DFT results

Task: estimate the r2SCAN result for Be2F8KMg (#2).
Answer: me* (15° from [1−11]) 13 m_0 and me* (12° from [011]) 30 m_0

Task: estimate the r2SCAN result for EuH6Pt (#166).
Answer: size of the spin moment per europium atom with spin-orbit interaction included 6.73 μ_B and net spin moment with SOC 6.98 μB per formula unit

Q: What does rVV10 give for LiF (lithium fluoride) (#139)?
A: The min. optical phonon freq. at Γ (imag. as negative) is 173.0 cm⁻¹.

Q: What does r2SCAN+rVV10 give for a-Hf–Ba–Ti–O (24.8 at.% Hf, 6.4 at.% Ba, 4.3 at.% Ti and 64.5 at.% O) (remark: a learned potential made the glass)?
A: The electronic dielectric constant is 4.11 and the static permittivity εs is 18.7.

Q: What does PBEsol+DMFT give for a neutral gallium-site vacancy (6-fold site) in Fe6Ga6Mn (#71) (26-atom cell)?
A: The largest persistent d-electron local moment in the paramagnet is 3.386 μ_B and the max. d-shell μ_inst is 3.570 μ_B.

As measured, ZrSe3 (P21/m) has an optical gap of 1.2 eV (ZrSe3 type, optical absorption).
Q: What does G0W0 from r2SCAN give for ZrSe3 (zirconium triselenide) (#11) (on the r2SCAN+rVV10 structure)?
A: The calculated bandgap energy is 1.35 eV.

Task: estimate the r2SCAN+rVV10 result for Nb4Te8Ti (#194).
Answer: size of the spin moment per titanium atom with spin-orbit interaction included 0.85 μ_B

Q: What does r2SCAN+rVV10 with HSE06 band edges give for aluminum substituting for germanium in GeS3Sn (#14) (remark: further charges may be stable)?
A: The number of unpaired electrons per defect of charge 0 is 1 and the number of unpaired electrons per defect of charge -1 is 0.00.

Experiment gives N2Sr2Zn (I4/mmm) a volume of 19.24 Å³/atom (diffraction).
Task: estimate the r2SCAN result for N2Sr2Zn (#139).
Answer: V/N 19.0 Å3/atom

Task: estimate the r2SCAN result for Hf3CoGe3 (C2/m).
Answer: main component Vzz of the EFG tensor at Co -4.60 ×10²¹ V/m², EFG asymmetry parameter η at the Co site 0.19, unsigned quadrupole coupling constant (QCC) of Co 46.7 MHz and highest ν_NQR(Co) 9.97 MHz

Task: estimate the r2SCAN result for AsGe5Ir4Sr (#23) (no spin).
Answer: enthalpy of formation -0.42 eV per atom

Task: estimate the r2SCAN with HSE06 band edges result for hydrogen at an interstitial site in AgAlCd2S4 (#121) (in the growth that favours it most).
Answer: formation energy for EF in the middle of the band gap 1.23 eV

Q: What does r2SCAN give for Hf2La2O5S2 (#139)?
A: The V/N is 17.8 Å3/atom.

Q: What does r2SCAN give for Sn3Sr (#99)?
A: The main component Vzz of the EFG tensor at Sr is -0.30 ×10²¹ V/m², the EFG asymmetry parameter η at the Sr site is 0.00, the unsigned quadrupole coupling constant (QCC) of Sr is 2.25 MHz and the highest ν_NQR(Sr) is 0.375 MHz.

Task: estimate the PET-OMAD-S+D3(BJ) (machine-learned potential) result for half-Heusler TiIrAs (F-43m).
Answer: enthalpy of formation -0.76 eV per atom

Task: estimate the r2SCAN result for Cd2PCl2 (P21/c).
Answer: main component Vzz of the EFG tensor at P 6.85 ×10²¹ V/m² and EFG asymmetry parameter η at the P site 0.29